First-principles data

| crystal | symmetry | case | expt. | method | remark | result |
|---|---|---|---|---|---|---|
| AlNaGe | P4/nmm, tetragonal | - | - | HSE06 + spin-orbit coupling | - | 300 K thermoelectric power (TEP) without doping 31 μV/K; 600 K thermoelectric power (TEP) without doping 49 μV/K; 900 K thermoelectric power (TEP) without doping 53 μV/K |
| Fr4Br3Cl | Pm-3m | - | - | r2SCAN+rVV10 | - | hull distance 59 meV atom⁻¹; ρ 4.98 g/cm3; E_form (SOC) -2.002 eV per atom |
| Bi2STe2 | Cm, monoclinic | - | Bi2STe2 (R-3m): volume = 32.48 Å³/atom (diffraction) | MACE-MPA-0+D3(BJ) (machine-learned potential) | - | cell volume per atom 30.3 Å³ per atom |
| Sr2YTaO6 | I4/m | electrons | - | r2SCAN + spin-orbit coupling | - | Seebeck coefficient S at T = 300 K and doping concentration 1e+18 cm⁻³ -553 μV/K; Seebeck coefficient S at T = 300 K and doping concentration 1e+19 cm⁻³ -360 μV/K; Seebeck coefficient S at T = 300 K and doping concentration 1e+20 cm⁻³ -198 μV/K; Seebeck coefficient S at T = 300 K and doping concentration 1e+21 cm⁻³ -77 μV/K |
| SnMnAg2S4 | I-4, tetragonal | - | - | DFT (r2SCAN) | - | modulus of the Mn atomic spin moment with SO coupling 4.17 μ_B |
| In2AuSc3 | P4/mmm, tetragonal | - | - | DFT (PBEsol) | - | electronic density of states near the Fermi level (within about 0.2 eV) 0.918 states/eV per atom |
| Ca3SbP | Pnma, orthorhombic | T = 300 K | - | r2SCAN+rVV10 | - | frequency at which the normalised accumulated lattice thermal conductivity for 100 nm crystallites reaches 50% 126 cm⁻¹; frequency at which the normalised accumulated lattice thermal conductivity for 100 nm crystallites reaches 90% 245 cm⁻¹ |
| CdS(0001)A [P6_3mc]/SrCaGe(001) [Pnma] interface | - | - | - | r2SCAN+rVV10 | - | W_sep 1.32 J m-2; shortest interatomic distance across the interface 2.62 angstrom; interface dipole barrier 1.16 eV |
| GaB3P4 | Cm | - | - | DFT (r2SCAN) | - | cell volume per atom 13.6 Å³ per atom |
| In9Ir2Ba | P6/mmm, hexagonal | - | - | hybrid DFT (HSE06) | - | calculated band-gap energy 0.00 eV |
| Mg2TiO4 | Imma | -2.4% biaxial strain in the (010) plane, other dimensions held | - | rSCAN | - | calculated smallest valence-to-conduction band gap at the same k-point 3.854 eV |
| Zr4AuGaC2 | P-6m2 | - | - | DFT (r2SCAN) | - | mean interband ε″ (800–2500 nm) 33 |
| Ag2BaSiSe4 | I-42m, tetragonal | - | - | HSE06 + spin-orbit coupling | - | σ/τ at zero doping and T = 600 K 1.9e-05 ×10¹⁸ per Ω m s; σ/τ at zero doping and T = 900 K 0.0017 ×10¹⁸ per Ω m s |
| Au2SrS2 | I4_1/amd, tetragonal | S self-interstitial (S_i) | - | r2SCAN+rVV10 with HSE06 band edges | further charges may be stable | zero-phonon line energy E_ZPL for capture of a hole by the defect with charge -2 1.72 eV; reorganization energy for hole capture by the q = -2 defect 0.26 eV; avg. phonon energy (h⁺ capture at q = -2) 23 meV; Huang–Rhys factor (lower bound) for hole capture in the -2 charge state 11.4; ΔEb (classical, nonradiative hole capture, q = -2) 2.02 eV; emission peak energy for radiative hole capture in charge state -2 1.45 eV |
| Pt3Pd2Ca | P6/mmm, hexagonal | - | - | DFT (r2SCAN) | - | electric field gradient Vzz at Ca 2.31 ×10²¹ V/m²; EFG asymmetry parameter η at the Ca site 0.00; absolute value of the nuclear quadrupole coupling constant of calcium 2.28 MHz; highest Ca NQR frequency 0.488 MHz; EFG asymmetry parameter η at the Pd site 0.00 |
| V4O7F5 | P1 | - | - | r2SCAN+U shifted to the HSE06 gap | - | calculated absorption onset relative to the band gap 0.02 eV; lowest photon energy with direct absorption coefficient α_dir ≥ 10 μm⁻¹ 3.24 eV; direct optical absorption coefficient α at λ = 589 nm 0.00 per μm; ideal PCE at 0.5 μm absorber thickness (direct transitions only) 9.0 % |
| Ga7As4Sb3 | R3, rhombohedral | lattice parameters set to In7As4Sb3 values | - | DFT (r2SCAN) | - | Voigt–Reuss–Hill shear modulus 27.31 GPa; E_VRH 54.86 GPa; stiffness matrix element C11 56.09 GPa; stiffness matrix element C12 0.65 GPa; stiffness matrix element C13 -1.69 GPa; stiffness matrix element C33 59.27 GPa |
| aluminum selenide (Al2Se3) | Cc, monoclinic | Al self-interstitial (Al_i) | - | hybrid DFT (HSE06) | further charges may be stable | transition level ε(3+/+) measured down from the CBM 1.69 eV; transition level ε(+/-) measured from the VBM 2.64 eV; transition level ε(+/-) measured down from the CBM 0.32 eV |
| Pd3LaS4 | Pm-3n, cubic | - | - | DFT (r2SCAN) | - | modulus of rigidity 36 GPa; modulus of elasticity 97 GPa |
| FeLi2P2O7 | P2_1, monoclinic | - | - | r2SCAN+U shifted to the HSE06 gap | - | long-wavelength index of refraction 1.61; clamped-ion dielectric permittivity ε(∞) 2.58; index of refraction n for 589 nm light 1.62; Δn (long-wavelength limit) 0.013; birefringence Δn at 589 nm 0.014; Abbe number 65 |
| Lu3B5O12 | Pmna, orthorhombic | Be replacing B (Be_B), Wyckoff position 8i (0.2, 0.47, 0.85) | - | r2SCAN with HSE06 band edges | further charges may be stable | acceptor ionization energy (0/-) 1.36 eV; transition level ε(0/-) measured down from the CBM 5.81 eV |
| MnAg3Se4 | I-42m | - | - | DFT (PBEsol) | - | formation energy -0.07 eV per atom |
| Sn3Co2Ti3 | P-62m, hexagonal | - | - | DFT (r2SCAN) | - | average atomic basin volume of titanium from Bader analysis 11.0 Å^3; average atomic basin volume of cobalt from Bader analysis 16.6 Å^3; average atomic basin volume of tin from Bader analysis 23.1 Å^3 |
| 2H-tungsten disulfide | - | O replacing S (O_S), defect formation energy minimized over growth conditions | - | r2SCAN+rVV10 with HSE06 band edges | - | formation energy at the VBM for charge state 0 0.45 eV |